[a hybrid's calculation of manganese's light (HSE06 ΔSCF on r²SCAN+U's structure, scaled to measurement)] ThZn2Ca2Si3O12 (I4_1/acd, #142): Mn²⁺ emission energy = 1.6 eV
[a hybrid's calculation of manganese's light (HSE06 ΔSCF on r²SCAN+U's structure, scaled to measurement)] cubic perovskite CsCaF3 (Pm-3m): Mn²⁺ emission energy = 2.279 eV
[a hybrid's calculation of manganese's light (HSE06 ΔSCF on r²SCAN+U's structure, scaled to measurement)] LaCaLiTeO6 (Pc, #7): Mn²⁺ emission energy = 2.12 eV
[a hybrid's calculation of manganese's light (HSE06 ΔSCF on r²SCAN+U's structure, scaled to measurement)] CdMg4Se5 (Cmc2_1, #36), ion: Mn2+: Mn²⁺ emission energy = 2.244 eV
[a hybrid's calculation of manganese's light (HSE06 ΔSCF on r²SCAN+U's structure, scaled to measurement)] Mg2Ge3O8 (C2/m, #12): Mn²⁺ emission energy = 1.779 eV